Calculated properties

We ran r2SCAN on Ba3Sb2O6 (P-1, No. 2) and found that its rate of change of the band gap with pressure is -40.5 meV/GPa, its calculated volume deformation potential of the band gap aV is 1.77 eV, its calculated direct-gap volume deformation potential aV is 2.56 eV and its modulus of hydrostatic compression is 43.6 GPa.

We ran r2SCAN on K3Tl3PtO8 (R-3m, No. 166) and found that its rate of change of the band gap with pressure is 36.2 meV/GPa, its calculated volume deformation potential of the band gap aV is -2.79 eV, its calculated direct-gap volume deformation potential aV is -3.25 eV and its modulus of hydrostatic compression is 76.9 GPa.

When Pd(AsF6)2 (P-1, No. 2) is calculated with r²SCAN+rVV10, the rate of change of the band gap with pressure is -52.7 meV/GPa, the calculated volume deformation potential of the band gap aV is 1.00 eV, the calculated direct-gap volume deformation potential aV is 0.99 eV and the modulus of hydrostatic compression is 19.0 GPa.

When Ba2YBiO6 (C2/m) is calculated with r2SCAN, the rate of change of the band gap with pressure is 57.4 meV/GPa, the calculated volume deformation potential of the band gap aV is -7.27 eV, the calculated direct-gap volume deformation potential aV is -7.41 eV and the modulus of hydrostatic compression is 127 GPa.

We ran r²SCAN+rVV10 on CuTe2I (P21/c, No. 14) and found that its rate of change of the band gap with pressure is -31.1 meV/GPa, its calculated volume deformation potential of the band gap aV is 0.56 eV, its calculated direct-gap volume deformation potential aV is 0.01 eV and its modulus of hydrostatic compression is 17.9 GPa.

When α-lead(II) fluoride is calculated with r2SCAN, the rate of change of the band gap with pressure is -54.4 meV/GPa, the calculated volume deformation potential of the band gap aV is 2.81 eV, the calculated direct-gap volume deformation potential aV is 0.62 eV and the modulus of hydrostatic compression is 51.7 GPa. Experimentally, it has a bulk modulus of 72 GPa (cotunnite (alpha), powder, 300 K, x-ray diffraction in diamond anvil cell).

When CeNI (P4/nmm, No. 129) is calculated with r²SCAN+rVV10, the rate of change of the band gap with pressure is -4.7 meV/GPa, the calculated volume deformation potential of the band gap aV is 0.13 eV, the calculated direct-gap volume deformation potential aV is 0.13 eV and the modulus of hydrostatic compression is 27.8 GPa.

We ran r2SCAN on Sr2CaAlO4F (Fmmm, No. 69) and found that its rate of change of the band gap with pressure is 85.9 meV/GPa, its calculated volume deformation potential of the band gap aV is -9.07 eV and its modulus of hydrostatic compression is 106 GPa.

When ZnMnGa4S8 (C2, No. 5) is calculated with r2SCAN, the rate of change of the band gap with pressure is 68.8 meV/GPa, the calculated volume deformation potential of the band gap aV is -3.27 eV, the calculated direct-gap volume deformation potential aV is -3.27 eV, the d ln μ/d ln V of the magnetic moment μ is 0.04 and the modulus of hydrostatic compression is 47.6 GPa.

When P2Se (Cm, No. 8) is calculated with r²SCAN+rVV10, the rate of change of the band gap with pressure is -252 meV/GPa, the calculated volume deformation potential of the band gap aV is 3.60 eV, the calculated direct-gap volume deformation potential aV is 2.93 eV and the modulus of hydrostatic compression is 14.3 GPa.

We ran r²SCAN+U on RbNa7Co2O6 (C2/m, No. 12) and found that its rate of change of the band gap with pressure is 45.8 meV/GPa, its calculated volume deformation potential of the band gap aV is -2.32 eV, its calculated direct-gap volume deformation potential aV is -2.29 eV, its d ln μ/d ln V of the magnetic moment μ is 0.02 and its modulus of hydrostatic compression is 50.6 GPa.

When LaZnAsSe (R-3m) is calculated with r²SCAN+rVV10, the rate of change of the band gap with pressure is -63.7 meV/GPa, the calculated volume deformation potential of the band gap aV is 2.05 eV, the calculated direct-gap volume deformation potential aV is 2.36 eV and the modulus of hydrostatic compression is 32.1 GPa.

When C8H18Cl2N2O2Zn (P-1, No. 2) is calculated with r²SCAN+rVV10, the rate of change of the band gap with pressure is 139 meV/GPa, the calculated volume deformation potential of the band gap aV is -1.99 eV, the calculated direct-gap volume deformation potential aV is -1.99 eV and the modulus of hydrostatic compression is 14.3 GPa.

We ran r²SCAN+rVV10 on K2NdP2S7 (P21/c, No. 14) (remark: 4f levels left out) and found that its rate of change of the band gap with pressure is -43.2 meV/GPa, its calculated volume deformation potential of the band gap aV is 1.03 eV, its calculated direct-gap volume deformation potential aV is 1.00 eV and its modulus of hydrostatic compression is 23.8 GPa.

When Ba2TiS4 (Pnma, No. 62) is calculated with r²SCAN+rVV10, the rate of change of the band gap with pressure is -15.4 meV/GPa, the calculated volume deformation potential of the band gap aV is 0.57 eV, the calculated direct-gap volume deformation potential aV is 0.57 eV and the modulus of hydrostatic compression is 36.9 GPa.

We ran r²SCAN+rVV10 on Ge3As2P (C2/m, No. 12) and found that its rate of change of the band gap with pressure is -209 meV/GPa, its calculated volume deformation potential of the band gap aV is 4.51 eV, its calculated direct-gap volume deformation potential aV is 4.49 eV and its modulus of hydrostatic compression is 21.5 GPa.

We ran r²SCAN+rVV10 on Cd(H2PO2)2 (cadmium hypophosphite) (C2/c, No. 15) and found that its rate of change of the band gap with pressure is 1.3 meV/GPa, its calculated volume deformation potential of the band gap aV is -0.03 eV, its calculated direct-gap volume deformation potential aV is -0.01 eV and its modulus of hydrostatic compression is 23.9 GPa.

We ran r²SCAN+rVV10 on InGeSe3 (P-31m, No. 162) and found that its rate of change of the band gap with pressure is -64.0 meV/GPa, its calculated volume deformation potential of the band gap aV is 1.66 eV, its calculated direct-gap volume deformation potential aV is -1.17 eV and its modulus of hydrostatic compression is 26.0 GPa.

When Be2PH (Pm) is calculated with r2SCAN, the rate of change of the band gap with pressure is -38.5 meV/GPa, the calculated volume deformation potential of the band gap aV is 2.84 eV, the calculated direct-gap volume deformation potential aV is 3.37 eV and the modulus of hydrostatic compression is 74.0 GPa.

When Ca2Mg(BO3)2 (C2/m, No. 12) is calculated with r2SCAN, the rate of change of the band gap with pressure is 23.7 meV/GPa, the calculated volume deformation potential of the band gap aV is -2.85 eV, the calculated direct-gap volume deformation potential aV is -3.13 eV and the modulus of hydrostatic compression is 120 GPa.

When CaYCuTe3 (P21/m, No. 11) is calculated with r²SCAN+rVV10, the rate of change of the band gap with pressure is -46.6 meV/GPa, the calculated volume deformation potential of the band gap aV is 1.93 eV, the calculated direct-gap volume deformation potential aV is 1.32 eV and the modulus of hydrostatic compression is 41.4 GPa.

When VO(S2O7)(SO4) (P-1) is calculated with r²SCAN+rVV10, the rate of change of the band gap with pressure is 5.7 meV/GPa, the calculated volume deformation potential of the band gap aV is -0.09 eV, the calculated direct-gap volume deformation potential aV is 0.03 eV, the d ln μ/d ln V of the magnetic moment μ is 0.06 and the modulus of hydrostatic compression is 15.4 GPa.

We ran r2SCAN on alpha-pentalithium aluminate and found that its rate of change of the band gap with pressure is 63.5 meV/GPa, its calculated volume deformation potential of the band gap aV is -5.63 eV, its calculated direct-gap volume deformation potential aV is -5.75 eV and its modulus of hydrostatic compression is 88.7 GPa.

When HfTi2Ni4Sb4 (I-42m, No. 121) is calculated with r2SCAN, the rate of change of the band gap with pressure is 5.0 meV/GPa, the calculated volume deformation potential of the band gap aV is -0.62 eV, the calculated direct-gap volume deformation potential aV is -0.58 eV and the modulus of hydrostatic compression is 124 GPa.